First-principles data

compound & symmetry & case & theory & remark & result & experiment \\
\hline
Sr5SeS4 & C2/m & at 300 K & r²SCAN+rVV10 & - & lattice thermal conductivity (kL) 7.7 W m-1 K-1; lattice thermal conductivity without isotope scattering 7.8 W m-1 K-1; lattice thermal conductivity κL for 100 nm grains 4.5 W m-1 K-1; lattice thermal diffusivity 5.5 mm²/s; constant-volume heat capacity 1.41 MJ/(m³ K); specific-heat-weighted anharmonic phonon linewidth in percent of frequency 1.0 & - \\
CrFeNi & No. 107 & - & DFT-r2SCAN & - & interband part of Im ε(ω) at a photon energy of 0.5 eV 25; interband part of Im ε(ω) at a photon energy of 0.75 eV 18; interband part of Im ε(ω) at a photon energy of 1 eV 43; interband part of Im ε(ω) at a photon energy of 1.25 eV 47; interband part of Im ε(ω) at a photon energy of 1.5 eV 56; interband part of Im ε(ω) at a photon energy of 2 eV 30 & - \\
NaCuO2 & C2/m & at 300 K & DFT-r2SCAN & - & median vg of heat-carrying phonons along the κ_max direction 4.5 km s⁻¹; median relaxation time of heat-carrying phonons along the highest-κ direction 4.6 ps & - \\
HSbS2 & C2/m & +2.4% biaxial strain in the (010) plane & MACE-MPA-0+D3(BJ) (machine-learned potential) & without LO-TO splitting & ω_max(Γ) 2431 cm⁻¹ & - \\
Tl-1212 TlSr2YCu2O7 & - & - & r²SCAN+U & - & magnetic moment per atom 0.00 μB/atom & - \\
Tl2MoO4 & No. 5 & - & DFT-r2SCAN & - & longitudinal e_max 0.41 C m⁻²; maximum longitudinal piezoelectric strain coefficient 15.1 pC/N; max. piezo charge constant d (shear mode) 23.5 pC/N; hydrostatic d coefficient magnitude 12.7 pC/N; largest longitudinal open-circuit electric field per unit uniaxial stress 93.9 mV m/N; (k_t²)_max 2.9 % & - \\
Al6N3P2As & No. 25 & at a pressure of 4 GPa & DFT-r2SCAN & - & cell volume per atom 12.0 Å³/atom & - \\
CaCuO2 & No. 63 & - & DFT-r2SCAN & - & first moment of the normalized calcium partial phonon density of states 217 cm⁻¹; first moment of the normalized copper partial phonon density of states 230 cm⁻¹; first moment of the normalized oxygen partial phonon density of states 386 cm⁻¹ & - \\
La3NiZn & No. 12 & - & DFT-r2SCAN & - & hyperbolic window width 0.00 eV; mean imaginary part of the interband dielectric function from 800 to 2500 nm 50 & - \\
FeSi & Pm-3m & - & DFT-HSE06 & without LO-TO splitting & ω_max(Γ) 326 cm⁻¹ & FeSi (cubic B20, P213): highest zone-centre phonon 436 cm⁻¹ (Raman scattering) \\
Cs2Pd3SnSe6 & No. 166 & temperature: 300, bands: hse06, carriers: holes, doping: 19 & r²SCAN's bands fitted to HSE06's (with spin-orbit coupling) & - & Eg used (HSE06+SOC) 1.52 eV & - \\
CuAl3Se5 & No. 1 & - & DFT-r2SCAN & - & Fröhlich polaron constant α of conduction electrons 0.371; Eb (electron polaron) 15 meV; conduction-band polaron mass 0.21 m_0; hole Fröhlich coupling constant 1.08; Eb (hole polaron) 45 meV; mean LO phonon frequency ωLO 41 meV & - \\
Sc4RhZn & F-43m & - & DFT-r2SCAN & - & optical dielectric constant (real part, 633 nm) 2.3; ε2 at 633 nm 26 & - \\
SrLa2ZnO5 & No. 62 & - & DFT-r2SCAN & - & magnetic moment per atom 0.00 μB/atom & - \\
Mg2Ir3Sn & No. 166 & - & DFT-r2SCAN & - & optical absorption per unit volume of a small spherical particle in water between 400 and 700 nm 17 μm²/μm³; optical absorption per unit volume of a small spherical particle in water between 700 and 1350 nm 4.3 μm²/μm³ & - \\
HfNi2Si2 & No. 139 & +1% [110] uniaxial strain, lateral dimensions fixed & SG4 & - & theoretical E_gap 0.00 eV & - \\